Computed values

Formula  Space group  System  observed  Functional  Remark  Result
rhombohedral KBaIn2Nb4O12  R-3m, rhombohedral  -  -  r²SCAN  -  root-mean-square band velocity at E_F 5.03 10⁵ m/s
monoclinic Cd3(C4O4)2(OH)2  C2/m, monoclinic  -  -  r2SCAN+rVV10  -  ΔE_f -0.83 eV per atom
orthorhombic Ba3ThS7  Imm2, orthorhombic  -  -  r2SCAN+rVV10  -  electron DOS effective mass 1.7 m0; effective density of states at the conduction band edge at room temperature 5.7e+19 cm⁻³; energy distance from the lowest conduction band to the next 0.57 eV; hole effective mass m_p* 2.2 m0; m_dh* 4.8 m0; valence-band effective DOS at room temperature 2.7e+20 cm⁻³
rock-salt LaSe  Fm-3m  -  Debye temperature 231 K (calorimetric, low-temperature specific heat)  r2SCAN+rVV10  metallic, and in good metals electrons carry most of the heat  charge-carrier thermal conductivity LσT at room temperature calculated with r²SCAN 32 W m-1 K-1; Pugh ratio (K/G) 2.24; longitudinal sound velocity 4.35 km/s; S-wave velocity V_S 2.30 km/s; average elastic wave velocity v_m 2.57 km/s; characteristic Debye temperature Θ 252 K; theoretical minimum κ_L 0.54 W m-1 K-1
Rb3Np3ZrSe8  R-3m  -  -  r2SCAN+rVV10  -  Rb 4p orbital occupancy per atom 6.0; mean energy of the filled rubidium 4p states measured from the valence band edge -11.74 eV; Np 6d orbital occupancy per atom 1.9; Np 5f orbital occupancy per atom 4.2; mean energy of the filled neptunium 5f states measured from the valence band edge -0.63 eV; Zr 4d orbital occupancy per atom 2.6
orthorhombic La2ZnIn3  Pmm2, orthorhombic  -  -  r²SCAN  -  La 5d orbital occupancy per atom 2.3; normalized first moment of the occupied La 5d projected density of states about E_F -1.75 eV; La 4f orbital occupancy per atom 0.1; normalized first moment of the occupied La 4f projected density of states about E_F -1.34 eV; Zn 3d orbital occupancy per atom 9.9; normalized first moment of the occupied Zn 3d projected density of states about E_F -7.39 eV
hexagonal Y2Ru3Ir  P63/mmc, hexagonal  -  -  r²SCAN  -  B_0 188 GPa
Zr2Pd9Bi  P4/mmm  -  -  r²SCAN  -  ε_2^inter(3 eV) 16; ε_2^inter(5 eV) 8.0
rhombohedral Y5Ni19  R-3m, rhombohedral  -  -  r²SCAN  -  Y 4d partial density of states at the Fermi level per eV per Y atom 0.36; Ni 3d partial density of states at the Fermi level per eV per Ni atom 0.66
orthorhombic LaMg3As3  Pnnm, orthorhombic  -  -  r2SCAN+rVV10  -  ΔE_f -1.06 eV per atom
TiVS3  R-3  -  -  r2SCAN shifted to the HSE06 gap  -  calculated optical absorption onset relative to E_g 0.13 eV; photon energy at which the direct absorption coefficient reaches 10 μm⁻¹ 1.26 eV; direct absorption coefficient at 589 nm 48 per μm; η_max of an ideal 0.5 μm thick solar cell (direct transitions only) 28.4 %
orthorhombic Ti3Ta3Si4  Amm2, orthorhombic  -  -  GGA-PBEsol  -  lowest optical-branch frequency at the BZ center (negative for an imaginary mode) 89.35 1/cm; dimensionless electron–phonon coupling λ_el-ph 0.224; mean free path of electrons at room temperature 10.83 nm
η-carbide-type Ti4Ni2O  -  neutral titanium vacancy, at (0.44, 0.12, 0.12), Wyckoff 48f, μ_Ti at the Ti-rich limit  -  r²SCAN  -  energy of formation 2.71 eV
monoclinic Zr3GaAl3  C2/m, monoclinic  -  -  r²SCAN  -  R(450 nm) 46 %; R(550 nm) 47 %; R(633 nm) 49 %; R(650 nm) 49 %
BaMgF4(010) on SiGe(110)  -  -  -  r2SCAN+rVV10  -  work of separation per unit area 0.46 J m⁻²; smallest cross-interface atomic separation 1.83 Å; interfacial dipole energy -2.50 eV
triclinic BiTe2I4  P-1, triclinic  -  -  PBEsol+D3(BJ)  doubtful: it includes the strain energy of another functional's geometry  ΔE_f -0.51 eV per atom
Ba2Au4GaSn3  P-4m2  -  -  r²SCAN  -  maximum ρλ over the transport axes 27.1 ×10⁻¹⁶ Ω m²
CuAlBr4  P-42c  interstitial Br  -  DD-RSH-CAM  -  ε(0/-1) − E_v 3.51 eV; E_c − ε(0/-1) 2.60 eV
monoclinic Y2FeCoGe2C  Cm, monoclinic  (001) surface plane, terminated by YGe over Fe  -  r²SCAN  -  WF 3.23 eV
a-Hf33.33O66.67  -  fluorine replacing oxygen, average over sites  -  HSE06  this method missed its lab check; a learned potential made the glass; only 1 of 6 sites gave a value  vertical trap level above the valence band edge for q = -1 → 0 4.03 eV; vertical defect level below E_c, charge state -1 to 0 1.58 eV
cubic Rb2NpCl6  Fm-3m, cubic  -  -  r2SCAN+U  -  calculated E_g (direct) 2.41 eV; calculated energy gap including spin-orbit interaction 2.31 eV
tetragonal MnFeCoNi  I-4m2, tetragonal  -  -  LDA  -  elastic stiffness coefficient c12 193.8 GPa; elastic stiffness coefficient c13 230.7 GPa; elastic stiffness coefficient c33 438.0 GPa; elastic stiffness coefficient c44 208.3 GPa; largest local spin magnetic moment μ_spin 1.663 Bohr magnetons; magnetocrystalline anisotropy energy (MAE, easy axis positive) 0.023 meV per atom
hexagonal LaCuO2  P63/mmc, hexagonal  -  LaCuO2 (R-3m): volume 18.10 Å³/atom (diffraction)  AM05  -  atomic volume 18.0 Å³/atom
tetragonal FeCoNi2  P4/mmm, tetragonal  +1% equibiaxial strain in (001)  -  SCAN  -  magnetization M 1.49 μB per atom
tetragonal Pb4CaTe5  I4/mmm, tetragonal  -  -  HLE16  -  ε_∞ (isotropic average) 13.75; isotropically averaged refractive index n(λ → ∞) 3.708
tetragonal Ni5SiTe2  I4/mmm, tetragonal  -  -  r2SCAN+rVV10  metallic, and in good metals electrons carry most of the heat  charge-carrier thermal conductivity LσT at room temperature calculated with r²SCAN 20 W m-1 K-1; Pugh ratio (K/G) 1.35; longitudinal sound velocity 3.71 km/s; S-wave velocity V_S 2.26 km/s; average elastic wave velocity v_m 2.50 km/s; characteristic Debye temperature Θ 298 K; theoretical minimum κ_L 0.74 W m-1 K-1
LaMg2Ir2  I4/mmm  -  -  r²SCAN  metallic, and in good metals electrons carry most of the heat  Pugh ratio (K/G) 4.65; longitudinal sound velocity 3.65 km/s; S-wave velocity V_S 1.49 km/s; average elastic wave velocity v_m 1.69 km/s; characteristic Debye temperature Θ 183 K; theoretical minimum κ_L 0.49 W m-1 K-1
tetragonal Ca8Sb4H2O  I4/mmm, tetragonal  121Sb Mössbauer spectrum  -  r²SCAN  -  average Mössbauer isomer shift (IS) referenced to InSb 1.73 mm/s
tetragonal Ru2TiGe  P4/mmm, tetragonal  -  -  r²SCAN  -  crystal density 9.60 g/cm³; decomposition energy (negative if stable) 171 meV per atom; atomisation energy per atom 5.88 eV per atom; DOS at E_F 0.24 per eV per atom
P63/mmc Re(0001) on P63/mmc BaNiO3(10-10)  -  -  -  r2SCAN+rVV10  -  smallest cross-interface atomic separation 1.82 Å; interfacial dipole energy 2.37 eV
Pt6Bi2As  C2/m  -  -  r²SCAN  -  abs. cross section per particle volume (small sphere in water, 400–700 nm) 12 μm²/μm³; abs. cross section per particle volume (small sphere in water, 700–1350 nm) 4.3 μm²/μm³
orthorhombic Tl2SbF5  Cmcm, orthorhombic  -  -  r2SCAN+rVV10  -  conduction-band effective mass 0.54 m0